DFT results

| Formula | Symmetry | System | expt. | Functional | Remark | Result |
|---|---|---|---|---|---|---|
| KPrTe2 | R-3m | - | - | r2SCAN+rVV10 | - | square root of the per-axis mean-square displacement (MSD) of K at 298 K 0.142 Å; square root of the per-axis mean-square displacement (MSD) of Pr at 298 K 0.109 Å; square root of the per-axis mean-square displacement (MSD) of Te at 298 K 0.111 Å |
| CuMn2Br6 | Ibam | - | - | r2SCAN+U+rVV10 | - | net spin moment 0.00 μ_B/atom |
| monolayer MgBr2 stacked on monolayer WSTe | - | - | - | r2SCAN+rVV10 with HSE06 band edges | - | conduction band lineup (MgBr2 measured from WSTe) 0.776 eV |
| TiIr7 | Fm-3m | - | - | DFT (PBEsol) | - | lowest zone-center optical phonon frequency (negative if imaginary) 104.1 cm^-1; electron-phonon coupling constant λ 0.295; electron MFP at 300 K 9.804 nm |
| MnReF6 | R-3 | - | - | r2SCAN+U | - | distance between the nearest rhenium and fluorine atoms 1.96 Å; distance between the nearest manganese and fluorine atoms 2.11 Å |
| Au5In | P4/mmm | - | - | DFT (r2SCAN) | - | cell volume per atom 18.4 A^3/atom |
| LiMoO2(PO4) | P21/c | - | - | DFT (r2SCAN) | - | hole effective mass at 8° from the a axis 4.2 m₀; m* of holes at 8° from the normal to (001) 9.4 m₀; hole effective mass along b 17 m₀ |
| BaSrNF | R3m | - | - | DFT (r2SCAN) | - | distance to the convex hull 16 meV/atom; cohesive energy 4.38 eV/atom; calculated density 5.18 g/cc |
| Hf3Ge(100) (P42/n) on ZnO(11-20) (P63mc) | - | - | - | r2SCAN+rVV10 | this method failed a lab check: work of separation | separation work 3.43 J/m² |
| cubic potassium tantalate | - | +3.6% shear strain between [110] and [001] | - | DFT (r2SCAN) | - | strain energy E_s 5.537 meV/atom; shear stress component 3.881 GPa |
| Rb2Hg2CrBr4 | I4/mmm | - | - | r2SCAN+rVV10 | - | distance to the convex hull 36 meV/atom; cohesive energy 2.62 eV/atom; calculated density 5.63 g/cc; formation energy with SOC -1.185 eV/atom |
| strontium disulfide (SrS2) | I4/mcm | - | SrS2 (C2/c): band gap 2.47 eV (nanostructure, diffuse reflectance) | hybrid DFT (HSE06) | - | theoretical electronic band gap 2.35 eV |
| Sr2V0.625Ti0.375O4 | I4/mmm | random-alloy phase | - | r2SCAN+U | - | heat of mixing -1.8 meV/atom; regular solution parameter Ω -0.052 eV per shared site; total spin moment per atom 0.00 μ_B/atom; calculated density 5.10 g/cc; departure of the cell volume from Vegard's law (positive if larger) -0.1 % |
| CaGa2Ge2 | P-3m1 | - | - | DFT (r2SCAN) | - | volume-specific absorption cross-section σ_abs/V of a small sphere in H₂O (400–700 nm) 6.8 μm²/μm³; volume-specific absorption cross-section σ_abs/V of a small sphere in H₂O (700–1350 nm) 1.6 μm²/μm³ |
| C10H14O4Pt | P-1 | +1% biaxial strain in the (001) plane | - | optB88-vdW | doubtful | directional harmonic mean hole mass ⟨1/m_h*⟩⁻¹ 2.480 m₀ |
| TiSb2O7 | Pnma | no spin | - | r2SCAN+rVV10 | - | cell volume per atom 11.2 A^3/atom |